DFT results

ZrCd [P4/nmm], neutral antisite Cd on the Zr sublattice (Cd_Zr), 36-atom simulation cell, Cd-rich chemical potentials / HSE06 (remark: doubtful: it includes the strain energy of another functional's geometry) / E_form -0.03 eV
Ca₃In₂As₄ [Pnnm] / r²SCAN+rVV10 / electron density-of-states effective mass 0.11 m0 / conduction band effective density of states N_c at 300 K 9.4e+17 cm⁻³ / energy difference between the first and second conduction bands 0.15 eV / hole eff. mass 0.28 m0 / density of states effective mass of holes 0.35 m0 / effective density of states at the valence band edge at 300 K 5.3e+18 cm⁻³
BaIrAuGa₂ [P4/mmm] / r2SCAN / magnitude of e²qQ/h at the Ga site 103 MHz / maximum gallium nuclear quadrupole resonance (NQR) frequency 51.4 MHz
Cs₂Li₄Br₅Cl [I4̄2m], strained +2.4% in shear between [100] and [001] / PBEsol (remark: without LO-TO splitting) / highest phonon wavenumber at q = 0 (without LO–TO splitting) 377 cm^-1
FeCd₂ [Cmcm] / r2SCAN / magnetic moment per atom 0.91 μB/atom
PtGaO₄ [I4₁md] / r2SCAN / formation energy per atom -1.15 eV per atom
Mg2HgZnS4 [I-42m] / GW (G₀W₀@r²SCAN) / calculated min. direct gap 3.30 eV / Z(VBM) 0.77 / quasiparticle weight at the conduction band minimum 0.80 / calculated band gap including spin-orbit coupling 3.28 eV / calculated E_g^dir (with SOC) 3.28 eV
In₃Al [Cmmm] / vdW-DF-cx / calculated E_g 0.00 eV
BaCeI₄ [C2/c] / r²SCAN+U / shear modulus 11.1 GPa / elastic modulus 28.1 GPa / Poisson ratio 0.27 / ρ 5.13 g/cc / bulk modulus under hydrostatic loading 19.8 GPa / A_U 0.96
Ta₃Au₂C₂ [R3̄m] / r2SCAN / magnetic moment per atom 0.00 μB/atom
Y₂Ni₃Ge [P6₃/mmc] / r2SCAN / Y 4d electron count per atom (filled states) 2.3 / normalized first moment of the occupied Y 4d projected density of states about E_F -2.51 eV / Ni 3d electron count per atom (filled states) 8.8 / normalized first moment of the occupied Ni 3d projected density of states about E_F -1.94 eV / Ge 4s electron count per atom (filled states) 1.4 / normalized first moment of the occupied Ge 4s projected density of states about E_F -9.39 eV
CaPtGeO₆ [P3̄1c], evaluated at temperature T = 600 K / r2SCAN / intragrain lattice thermal conductivity along a for a grain size of 100 nm 4.7 W m⁻¹ K⁻¹ / grain-interior phonon thermal conductivity parallel to b at 100 nm grain size 4.7 W m⁻¹ K⁻¹ / lattice thermal conductivity along the c axis within a single 100 nm grain 1.5 W m⁻¹ K⁻¹
BaMg2OsH8 [P42/mmc] / r2SCAN (remark: has imaginary modes; without LO-TO splitting) / highest phonon wavenumber at q = 0 (without LO–TO splitting) 2077 cm^-1
rhombohedral CsGeI₃, r2SCAN+rVV10 optimized structure / G₀W₀@r²SCAN, plus r²SCAN's shift by spin-orbit coupling / calculated E_g 1.33 eV [expt.: band gap 1.6 eV]
La₂Rh₄InSn₃ [P4̄m2] / r2SCAN / shear modulus 26.1 GPa / elastic modulus 73.0 GPa / Poisson ratio 0.40 / ρ 8.82 g/cc / bulk modulus under hydrostatic loading 117 GPa / A_U 0.10
Cd₄Te₃Se(0 0 1) surface [Pmm2], terminated by a half-occupied layer of Cd, with 2 Te beneath, from the bulk band edges / r²SCAN+rVV10 / surface electron affinity χ 4.30 eV
CsRbNaBi [P63mc] / r²SCAN+rVV10 / E_hull 10 meV per atom / cohesive energy 1.83 eV per atom / ρ 4.19 g/cc / formation energy per atom including spin-orbit coupling -0.506 eV per atom
Ta2IrPd [P4/mmm] / r2SCAN / first-neighbor distance r(Ta–Ir) 2.78 angstrom / shortest Pd–Pd bond length 2.83 angstrom
FrLiZnTeSe [C222₁] / PBEsol / softest optical mode frequency at q = 0 (negative if unstable) 36.73 cm^-1 / mean clamped-ion dielectric constant 6.027 / direction-averaged n(0) 2.455
GaS [R3̄m] / HSE06+D3(BJ) / calculated E_g 2.43 eV [expt.: GaS (3-layer polytype, R-3m): band gap 2.55 eV (film, room-temperature photoluminescence)]
KAu₃Sn₃(1 0 0) surface [Pmmn], 4.7 Å slab / r2SCAN / E_vac − E_VBM 3.46 eV
La₃RuBr₃ [I4₁32] / HSE06 / calculated E_g 0.00 eV
K₄BN₂Cl [P321] / r2SCAN / volume 24.8 Å3/atom
MgHgZn₂Se₄ [I4̄2m], Cu incorporated on the Zn sublattice (Cu_Zn), 1 of 8 replaced / r²SCAN+D4 / calculated maximum gap around the Fermi energy 1.217 eV / calculated HOMO-LUMO energy gap ΔE_HL 0.000 eV
MgCeSn [I4/mmm], +3% biaxial strain in the (100) plane / PBEsol / softest optical mode frequency at q = 0 (negative if unstable) 57.34 cm^-1
HfS₃ [P2₁/m], neutral Hf vacancy (V_Hf), hafnium-rich environment / r²SCAN+rVV10 / E_form 7.85 eV
K₂Mg(CO₃)₂ [R3̄m] / PBEsol / formation energy per atom -1.97 eV per atom
CoRuGaSi [F-43m] / HSE06 / largest magnitude of the magnetisation integrated over one Co-centred atomic sphere 1.26 Bohr magnetons / largest magnitude of the magnetisation integrated over one Ru-centred atomic sphere 0.16 Bohr magnetons
TiVCr [Cmcm] / r2SCAN / DOS at the Fermi level 1.07 per eV per atom
RbKZnF₄ [I4mm] / HSE06 / calculated min. direct gap 8.00 eV / calculated band gap including spin-orbit coupling 6.78 eV
YZr [Pmmn] / r2SCAN / mean Y Bader volume 25.6 Å³ / mean Zr Bader volume 29.9 Å³
Ni₂MnGa [I4/mmm] / r2SCAN / average linear coefficient of thermal expansion (CTE) at 100 K 7.3 ppm/K / average linear coefficient of thermal expansion (CTE) at 200 K 11.2 ppm/K / average linear coefficient of thermal expansion (CTE) at 300 K 12.3 ppm/K / average linear coefficient of thermal expansion (CTE) at 400 K 12.7 ppm/K / average linear coefficient of thermal expansion (CTE) at 500 K 12.9 ppm/K / average linear coefficient of thermal expansion (CTE) at 700 K 13.1 ppm/K